Calculated properties

Sr2Ir3O9 [I23] | r2SCAN | log moment slope with log volume: 0.06 | hydrostatic bulk modulus: 102 GPa
tetragonal Fe2CoSi [P4mm] | r2SCAN | log moment slope with log volume: 0.71 | hydrostatic bulk modulus: 212 GPa
orthorhombic Fe5Co3 [Pmmm] | r2SCAN | log moment slope with log volume: 0.42 | hydrostatic bulk modulus: 198 GPa
rhombohedral YSc2N [R-3m] | r2SCAN | log moment slope with log volume: 0.17 | hydrostatic bulk modulus: 76.4 GPa
orthorhombic HoCoSi [Pnma] | r2SCAN (remark: 4f moments left out) | log moment slope with log volume: 4.08 | hydrostatic bulk modulus: 99.4 GPa
cubic V6AuGe [Pm-3] | r2SCAN | log moment slope with log volume: 3.69 | hydrostatic bulk modulus: 147 GPa
tetragonal GdCo2Si2 [I4/mmm] | r2SCAN | log moment slope with log volume: -0.05 | hydrostatic bulk modulus: 151 GPa
trigonal NiMnAsO6 [P-31c] | r²SCAN+U | log moment slope with log volume: 0.37 | hydrostatic bulk modulus: 164 GPa
orthorhombic ruthenium arsenide (RuAs) [Pnma] | r2SCAN | log moment slope with log volume: 1.63 | hydrostatic bulk modulus: 186 GPa
orthorhombic Sc2ZrZn2 [Cmcm] | r2SCAN | log moment slope with log volume: 2.05 | hydrostatic bulk modulus: 84.6 GPa
tetragonal MgNi2RhC [P4/mmm] | r2SCAN | log moment slope with log volume: 7.66 | hydrostatic bulk modulus: 194 GPa
hexagonal ZrFe3B2 [P6/mmm] | r2SCAN | log moment slope with log volume: 2.92 | hydrostatic bulk modulus: 182 GPa
rhombohedral Mn3Zr3S8 [R-3m] | r2SCAN | log moment slope with log volume: 0.46 | hydrostatic bulk modulus: 77.9 GPa
tetragonal Ni9Sn2Ge [P4/mmm] | r2SCAN | log moment slope with log volume: 3.03 | hydrostatic bulk modulus: 194 GPa
Sc6Ni16Ge7 [Fm-3m] | r2SCAN | log moment slope with log volume: 1.86 | hydrostatic bulk modulus: 161 GPa
ZrTiBi [P4/nmm] | r2SCAN | log moment slope with log volume: 9.64 | hydrostatic bulk modulus: 106 GPa
orthorhombic Y2FeRhGa4 [Amm2] | r2SCAN | log moment slope with log volume: 0.63 | hydrostatic bulk modulus: 100 GPa
orthorhombic chromium monoboride (CrB) [Cmcm] | r2SCAN | log moment slope with log volume: 7.44 | hydrostatic bulk modulus: 282 GPa [lab value: bulk modulus = 269 GPa (powder, X-ray diffraction under hydrostatic compression)]
Fe8Si [I4/mmm] | r2SCAN | log moment slope with log volume: 0.67 | hydrostatic bulk modulus: 166 GPa
YbNi5 [P6/mmm] | r2SCAN | log moment slope with log volume: 0.90 | hydrostatic bulk modulus: 155 GPa
tetragonal Ca5Sn2Bi [I4/mcm] | r2SCAN | log moment slope with log volume: -0.33 | hydrostatic bulk modulus: 35.0 GPa
monoclinic Ca2NiRuO6 [C2/m] | r²SCAN+U | log moment slope with log volume: 0.01 | hydrostatic bulk modulus: 152 GPa
rhombohedral Mg2ZrCo9 [R-3m] | r2SCAN | log moment slope with log volume: 0.72 | hydrostatic bulk modulus: 150 GPa